DFT results

PET-OMAD-S (machine-learned potential) predicts that TiMo2 (space group I4/mmm) has an atomic volume of 15.3 Å3/atom.
PET-OMAD-S (machine-learned potential) gives Heusler ScPd2Sn (space group Fm-3m) a Voigt–Reuss–Hill shear modulus of 37.07 GPa, a VRH-averaged elastic modulus E of 101.4 GPa, an elastic stiffness constant C11 of 147.9 GPa, an elastic stiffness constant C12 of 118.0 GPa, an elastic stiffness constant C44 of 66.92 GPa and a νH of 0.368.
DFT-PBE gives BaB2Se4 (space group Cc) a volumetric mass density of 4.40 g cm⁻³, an energy relative to competing phases of -18 meV per atom and a crystal binding energy relative to isolated atoms of 4.28 eV/atom.
PBE+D3(BJ) predicts that a sheet of Tl2O (space group R-3m) (1 layer) has a cleaving energy of 0.40 J m⁻².
r²SCAN, from the optical spectrum predicts that orthorhombic protactinium tantalum nitride (PaTaN3) (space group Cmcm, no. 63) (wavelength: 633, thickness: 10) has a ħω_p (Drude) of 2.54 eV.
r²SCAN+rVV10 gives Tl3BaInI6 (space group Cmc21) a net magnetization of 0.00 μ_B/atom.
DFT-PBEsol gives U3NbSb5 (space group P63/mcm) a volumetric mass density of 11.17 g cm⁻³ and a density of states at the Fermi energy of 2.35 per eV per atom.
PBE+D3(BJ) gives trigonal tin platinum sulfide (SnPtS4) (space group P-3m1, no. 164) (+2.25% biaxial strain in the (0001) plane, other dimensions held) a conduction-band effective mass of 0.42 m0.
an optimally tuned hybrid (PBE-based) predicts that trigonal rubidium gold tungsten oxide (Rb7Au3W2O8) (space group P-3m1, no. 164) has a SR exact-exchange weight from optimal tuning of 47.9 % and a spread Ω of the Wannier function used in the optimal tuning of 3.99 Å².
DFT-PBEsol predicts that cubic Li (space group Im-3m, no. 229) (-2.25% biaxial strain in the (111) plane, other dimensions held) has a ρλ figure of merit for basal-plane transport of 9.090 10⁻¹⁶ Ω m², an out-of-plane (c-axis) ρλ product of 9.215 10⁻¹⁶ Ω m², a strain energy of 2.103 meV per atom and a half-trace of the in-plane stress tensor (compression negative) of -0.808 GPa.
PET-OMAD, anharmonic (SCPH), static frequency at 300 K (on a structure that the potential relaxed and DFT didn't) predicts that RbAsTe2 (space group R-3m) (temperature: 300) has a static ω(Γ) of the lowest optical branch at T = 300 K (SCPH, MLIP) of 54 cm^-1.
PBE+D3 predicts that fluorite-type AuIn2 has an atomic volume of 23.9 Å3/atom. Experimentally, AuIn2 (Fm-3m) has a volume of 22.91 Å³/atom (diffraction).
DFT-r2SCAN gives rhombohedral tantalum vanadium boride (Ta2VB6) (space group R-3m, no. 166) a DOS within ~0.4 eV of EF of 0.386 states/eV per atom and an enthalpy of mixing ΔH_mix from the P6/mmm end members TaB2 and VB2 of 11.47 meV per atom.
DFT-r2SCAN gives tetragonal yttrium cobalt carbide (YCoC) (space group P42/mmc, no. 131) a volumetric mass density of 5.79 g cm⁻³ and a density of states at the Fermi energy of 0.50 per eV per atom.
RPBE against the same mixture predicts that tetragonal Be2SiS4 (space group I-42m, no. 121) (compare: mixture) has an energy above the competing-phase mixture (RPBE) of 98 meV per atom.
a test of r²SCAN's magnetic order (no splitting calculated) gives monoclinic MnAsO4·H2O (space group C2/c, no. 15) an average altermagnetic spin splitting (HSE06) of 0.000 eV.